Calculated properties

- ε-molybdenum trioxide: r²SCAN+U mass density 4.61 g/cm³, decomposition energy (negative if stable) 29 meV atom⁻¹ [measured: MoO3 (rhombic, Pnma): density = 4.7 g/cm³]
- Cs2Ca(TeO3)2 (space group R-3m): r2SCAN meta-GGA mass density 4.75 g/cm³, decomposition energy (negative if stable) 7 meV atom⁻¹, cohesive energy per atom 4.12 eV per atom
- PbCdSe2 (space group R-3m): DFT (PBEsol) computed band gap 0.28 eV
- LiTlSe (space group P63/mmc): r²SCAN+rVV10 magnetization M 0.00 μB/atom
- DyBiOS2 (space group P4/nmm): a symmetry test for polarity (on r²SCAN's structure) theoretical polarization switching field 0.0 MV/cm
- VCuZn2Ga2 (space group P4/nmm): r2SCAN meta-GGA modulus of elasticity in shear 73 GPa, Young's modulus (Y) 184 GPa
- CaCo2Si2 (space group I4/mmm): r2SCAN meta-GGA min. plasma freq. over all directions 3.72 eV, maximum plasma frequency over all directions 4.91 eV, √⟨v_F²⟩ 5.55 10⁵ m/s, ρλ product 16.2 10⁻¹⁶ Ω m², product of bulk resistivity and mean free path along the most favourable axis 12.8 10⁻¹⁶ Ω m², resistivity–mean free path product along the least favorable axis 18.8 10⁻¹⁶ Ω m²
- Y3C4S (space group P4/mmm): r2SCAN meta-GGA ΔHf -0.75 eV per atom
- C15 HfNi2 (space group Fd-3m): DFT (PBE) electronic DOS in a window of about ±0.2 eV centered on the Fermi energy 0.628 states/eV per atom
- K3OBr (space group P63/mmc): vdW-DF-cx mass density 2.42 g/cm³, decomposition energy (negative if stable) 45 meV atom⁻¹
- KC8 (space group R3m): r²SCAN+rVV10 computed band gap 0.00 eV [measured: KC8 (Fddd): band gap = 0 eV (a metal, no gap)]
- Li4Zn4PN3 (space group P-43m): PET-OMAD-S (machine-learned potential) atomic volume 10.9 Å^3/atom
- YHfO2N (space group R3m): r²SCAN+rVV10 magnetization M 0.00 μB/atom
- rock salt scandium arsenide (space group Fm-3m), -2% biaxial strain in the (001) plane: DFT (PBE) electronic DOS in a window of about ±0.2 eV centered on the Fermi energy 0.135 states/eV per atom, energy relative to the unstrained structure 12.06 meV atom⁻¹, ⟨σ∥⟩ (tension positive) -4.855 GPa
- TiHfC2 (space group P4/mmm): PET-OMat-S (machine-learned potential) (remark: without LO-TO splitting) highest-frequency Γ mode without LO–TO splitting 632 cm^-1
- TlIn2AlF6 (space group I4/mmm): HSE06 hybrid DFT computed minimum direct band gap 3.16 eV
- Rb2Te2 (space group P-62m): r²SCAN+rVV10 atomic volume 46.6 Å^3/atom
- W2O5Cl2 (space group C2/m): r²SCAN+D4 computed Kane energy EP of the lowest direct interband transition 1.47 eV
- WMoSi4 (space group P2), niobium dopant on a tungsten site (NbW) (site 2 of 3), 1 in 6: r2SCAN meta-GGA substitutional energy -0.88 eV
- Hg4SO4 (space group P1): r2SCAN meta-GGA mass density 8.22 g/cm³, decomposition energy (negative if stable) 32 meV atom⁻¹, cohesive energy per atom 2.58 eV per atom
- Sr2(BH4)I3 (space group Pm): r2SCAN meta-GGA atomic volume 26.5 Å^3/atom
- RbB2F7 (space group C2): HSE06 hybrid DFT computed band gap 10.15 eV
- perovskite CaNiH3: DFT (PBE) atomic volume 8.8 Å^3/atom [measured: volume = 8.96 Å³/atom (diffraction)]
- NaCl-type sodium bromide, +3% biaxial strain in the (111) plane, other dimensions held: r2SCAN meta-GGA energy relative to the unstrained structure 6.824 meV atom⁻¹, ⟨σ∥⟩ (tension positive) 1.365 GPa
- Ga4As3Sb (space group P3m1): DFT (PBEsol) ΔHf -0.23 eV per atom
- Cs2AgBiBr6 (cesium silver bismuth bromide) (space group P4/mmm), P4/mmm order with 33% unlike pairs: DFT (PBE) computed band gap 0.00 eV [measured: Cs2AgBiBr6 (cubic double perovskite (elpasolite), Fm-3m): band gap = 2.1 eV (powder, diffuse reflectance UV-vis)]
- AuSb (space group Fm-3m): PBEsol with the coupling to phonons γ 4.00 mJ/(mol K²)
- orthorhombic CaCl2 (space group Pnnm), temperature: 300: Boltzmann equation in PET-MAD, on a structure that the potential relaxed and DFT didn't wave-like tunneling fraction of κL at 300 K from the Boltzmann transport equation with a machine learning potential 12 %, fraction of the scattering of heat-carrying phonons arising from four-phonon (4ph) processes at 300 K in a Boltzmann transport calculation with a machine learning interatomic potential (MLIP) 24 %, MFP below which phonons contribute 50% of κ_lat at 300 K (ML potential, BTE) 3.7 nm
- zinc-blende AlAs (space group F-43m): GFN1-xTB (tight binding) atomic volume 21.7 Å^3/atom [measured: volume = 22.67 Å³/atom (diffraction)]
- NaCo(CO3)2 (space group P-3): r2SCAN meta-GGA magnetization M 0.00 μB/atom
- Rb2BiH (space group Pnma): r2SCAN meta-GGA magnetization M 0.00 μB/atom
- α-titanium (space group P63/mmc): WC electronic DOS in a window of about ±0.2 eV centered on the Fermi energy 1.058 states/eV per atom, mean carrier speed at the Fermi energy 2.781 10⁵ m/s